First-principles data

CoRuNi₂Cu₈ (I4/mmm, no. 139) | MACE-MPA-0 (machine-learned potential) | average volume per atom 11.9 Å³ per atom
Ba₃(BO₃)P (P6₃/mmc, no. 194) | r2SCAN+rVV10 | average volume per atom 22.0 Å³ per atom; vs experiment: volume 22.13 Å³/atom (diffraction)
Nb₁₄MoRu (Cmmm, no. 65) | DFT (r2SCAN) | average volume per atom 17.5 Å³ per atom
Bi3Se4 (C2/m) | r2SCAN+rVV10 | average volume per atom 30.8 Å³ per atom; vs experiment: Bi3Se4 (R-3m): volume 29.67 Å³/atom (diffraction)
Sr3Fe3TaSi2O14 (P321) | r2SCAN+U | average volume per atom 13.4 Å³ per atom
A15 Cr₃Ir | DFT (PBEsol) | average volume per atom 12.1 Å³ per atom; vs experiment: volume 12.71 Å³/atom (diffraction)
Hf₃Ru₆In₂Ga (Immm, no. 71) | BEEF-vdW | average volume per atom 16.5 Å³ per atom
Al₃Ga₂As₅ (Imm2, no. 44) | PBEsol+D3(BJ) | average volume per atom 22.4 Å³ per atom
Ba2YCu3O7 (Pmmm) | SCAN | average volume per atom 13.2 Å³ per atom; vs experiment: volume 13.28 Å³/atom (diffraction)
Co₁₀Ge₃O₁₆ (R-3m, no. 166) | hybrid DFT (HSE06) | average volume per atom 10.2 Å³ per atom; vs experiment: volume 10.18 Å³/atom (295 K, diffraction)
TaNiPt₂ (I4/mmm, no. 139) | DFT (r2SCAN) | average volume per atom 14.5 Å³ per atom
InBi₂Te (P4/mmm, no. 123) | r2SCAN+rVV10 | average volume per atom 32.0 Å³ per atom